compound	cell volume (measured) [Å³]
Cs3CrF7 (P4/mbm, Z = 2, diffraction)	439.7
C2N2Se3 (Pnma, Z = 4, 125 K, diffraction)	597
K2ZrSi3O9 (P63/m, 30 atoms per cell, diffraction)	418.6
Li2Te (Fm-3m, 12 atoms per cell)	276.8